| crystal | symmetry | case | theory | remark | result | experimental value |
|---|---|---|---|---|---|---|
| CaLa2F8 | C2/m | - | DFT (r2SCAN) | - | mean phonon frequency (Ca) 204 cm-1; mean phonon frequency (La) 141 cm-1; mean phonon frequency (F) 263 cm-1 | - |
| KMnCmWO6 | P21, No. 4 | - | r2SCAN+U | - | sizes of spin moments (with spin-orbit coupling, Mn) 4.16 μB; sizes of spin moments (with spin-orbit coupling, Cm) 6.27 μB | - |
| CaGaF5 | C2/c | at 300 K | DFT (r2SCAN) | - | lattice thermal conductivity (a) 3.0 W/(m K); lattice thermal conductivity (b) 2.0 W/(m K); lattice thermal conductivity (c) 2.8 W/(m K) | - |
| C12H12FeO6 | P21/c, No. 14 | - | r2SCAN+rVV10 | - | net moment 0.13 μB/atom | - |
| non-crystalline Mg14.29Al28.57O57.14 | - | B_Al defect | hybrid DFT (HSE06) | this method failed its lab check; a learned potential made the glass; the carrier often lies away from the defect | standard deviation over sites of the transition level above valence band (+1/0) 0.19 eV | - |
| SnNd2S5 | Pbam, No. 55 | for T = 600 K | DFT (r2SCAN) | - | lattice thermal conductivity within one 100 nm grain (a) 0.90 W/(m K); lattice thermal conductivity within one 100 nm grain (b) 1.2 W/(m K); lattice thermal conductivity within one 100 nm grain (c) 1.8 W/(m K) | - |
| U3CdRb2S8 | R3m, No. 160 | - | r2SCAN+rVV10 | - | electron density of states mass 4.6 m_e; effective density of conduction states at 300 K 2.5e+20 per cm³; distance to the next conduction band of its spin 0.03 eV; distance to the conduction bottom of the other spin 0.84 eV; hole mass 21 m_e; hole density of states mass 10 m_e | - |
| Cs2H3AsSeO8 | P-1 | - | DFT (r2SCAN) | - | electrons per atom (filled shells, Cs 5p) 6.0; band centre from the valence band top (filled shells, Cs 5p) -5.27 eV; electrons per atom (filled shells, H 1s) 0.4; band centre from the valence band top (filled shells, H 1s) -6.63 eV; electrons per atom (filled shells, As 4s) 0.6; band centre from the valence band top (filled shells, As 4s) -8.48 eV | - |
| Ag3PdCa2 | Cm, No. 8 | - | DFT (r2SCAN) | - | states at the Fermi level per eV per atom of its element (Ca 3d) 0.31; states at the Fermi level per eV per atom of its element (Pd 4d) 0.13; states at the Fermi level per eV per atom of its element (Ag 4d) 0.029 | - |
| In3CoTm8 | P63mc, No. 186 | - | DFT (r2SCAN) | - | states at the Fermi level per eV per atom of its element (Tm 5d) 0.12; states at the Fermi level per eV per atom of its element (Co 3d) 0.072; states at the Fermi level per eV per atom of its element (In 5s) 0.004; states at the Fermi level per eV per atom of its element (In 5p) 0.055 | - |
| SrK2P4O12 | I-4, No. 82 | - | r2SCAN shifted to the HSE06 gap | - | refractive index at long wavelengths 1.55; electronic permittivity 2.39; refractive index at 589 nm 1.56; birefringence at long wavelengths 0.011; birefringence at 589 nm 0.011; Abbe number 83 | - |
| BaTi2F10 | C2/c | interstitial H, in the growth that favours it most | r2SCAN with HSE06 band edges | - | formation energy with Fermi level in mid gap -0.66 eV | - |
| SnIn4Mg15 | P4/mmm, No. 123 | - | DFT (r2SCAN) | - | elastic constant (C11) 76.0 GPa; elastic constant (C12) 30.7 GPa; elastic constant (C13) 29.7 GPa; elastic constant (C33) 77.3 GPa; elastic constant (C44) 23.9 GPa; elastic constant (C66) 24.9 GPa | - |
| ordered SrSn0.5Ge0.5Te2 | P2/m, No. 10 | - | r2SCAN+rVV10 | - | shear modulus 25.8 GPa; Young's modulus 64.3 GPa; Poisson ratio 0.24; density 5.45 g/cm³; hydrostatic bulk modulus 41.9 GPa; universal anisotropy index 1.9 | - |
| ordered InSb0.5P0.5 | I-42d, No. 122 | for T = 300 K | r2SCAN+rVV10 | - | lattice thermal conductivity 13 W/(m K); isotopically pure lattice thermal conductivity 13 W/(m K); lattice thermal conductivity in 100 nm grains 4.5 W/(m K); lattice thermal diffusivity 10 mm²/s; isochoric heat capacity 1.31 MJ/(m³ K); heat capacity weighted anharmonic linewidth percent of frequency 0.71 | - |
| ordered SnS0.4Te0.6 | Cm, No. 8 | - | SevenNet-0 (machine-learned potential) | - | lowest optical phonon at the zone centre (negative if imaginary) 32.99 cm⁻¹ | - |
| ScY3O6 | R-3, No. 148 | Zr_Y defect | DD-RSH-CAM | - | zero phonon line (hole capture at charge 0) 6.60 eV; relaxation energy (hole capture at charge 0) 1.23 eV; mean phonon energy (hole capture at charge 0) 69 meV; lower bound on the Huang Rhys factor (hole capture at charge 0) 17.8; classical barrier to nonradiative capture (hole capture at charge 0) 5.85 eV; emission peak if radiative (hole capture at charge 0) 5.37 eV | - |
| Bi2O2SeCl | P4/nmm, No. 129 | (001) face | r2SCAN+rVV10 | - | surface energy 0.24 J/m2 | - |
| Rb3PdH5 | P4/mbm | interstitial Pd, in equilibrium with the phases into which the crystal would decompose | r2SCAN with HSE06 band edges | further charges may be stable | formation energy with Fermi level in mid gap 1.07 eV | - |
| HfOSe | P213, No. 198 | - | r2SCAN+rVV10 | - | volume 16.1 Å³/atom | - |
| SnIrV | F-43m, No. 216 | - | DFT (r2SCAN) | - | bulk over shear modulus 3.15; longitudinal sound speed 4.86 km/s; transverse sound speed 2.30 km/s; mean sound speed 2.58 km/s; Debye temperature 291 K; minimum lattice thermal conductivity 0.75 W/(m K) | - |
| Cu3Ba2S5 | Cmmm, No. 65 | - | optB88-vdW | - | calculated band gap 0.00 eV | - |
| Mo6NaCl13 | P-1, No. 2 | - | r2SCAN+U+rVV10 | - | energy above hull 287 meV/atom; density 3.70 g/cm³ | - |
| Ni(111) deposited on baddeleyite-structured HfO2(001) | - | - | r2SCAN+rVV10 | this method failed a lab check: a work of adhesion's change between two substrates | work of separation 1.63 J/m²; work of adhesion (at most twice the metal's surface energy) 1.63 J/m²; contact angle 110 degrees | - |
| RhCoSb2 | Pmma, No. 51 | - | DFT (r2SCAN) | - | mean Bader charge (Co) -0.10 e; mean Bader charge (Rh) -0.51 e; mean Bader charge (Sb) 0.30 e | - |
| BaGe2 | P6/mmm | - | OFR2 | - | volume 27.4 Å³/atom | BaGe2 (I41/amd): volume = 27.76 Å³/atom (diffraction) |
| Fe4La3Si2B2I | I-4m2, No. 119 | - | DFT (r2SCAN) | - | volume 19.1 Å³/atom | - |
| YAlCO | P63mc | - | DFT (PBEsol) | - | elastic constant C13 105.5 GPa; elastic constant C33 273.4 GPa; elastic constant C44 108.0 GPa; Poisson's ratio (Hill average) 0.236; longitudinal speed of sound in a polycrystal 8.139 km/s; transverse speed of sound in a polycrystal 4.781 km/s | - |
| MgBa2AsP | Cmc21, No. 36 | - | r2SCAN+rVV10 | - | field gradient Vzz (Mg) -1.08 ×10²¹ V/m²; field gradient's asymmetry (Mg) 0.50; quadrupole coupling size (Mg) 5.17 MHz; highest NQR line (Mg) 1.49 MHz; field gradient Vzz (As) -8.70 ×10²¹ V/m²; field gradient's asymmetry (As) 0.95 | - |
| PtSi2 | Fm-3m, No. 225 | - | vdW-DF2 | - | calculated band gap 0.00 eV | - |
| AuSbO3 | C2/m, No. 12 | N_O defect, 8j site at (0.13, 0.19, 0.33) | r2SCAN with HSE06 band edges | The perfect crystal gains by a distortion that a defect or a carrier set off in another calculation, so it is probably unstable at 0 K, and these numbers are for the undistorted form | unpaired electrons (charge 0) 1; unpaired electrons (charge -1) 0.00 | - |
| BaCs2SiO4 | Cmce, No. 64 | - | DFT (r2SCAN) | - | calculated band gap 4.14 eV | - |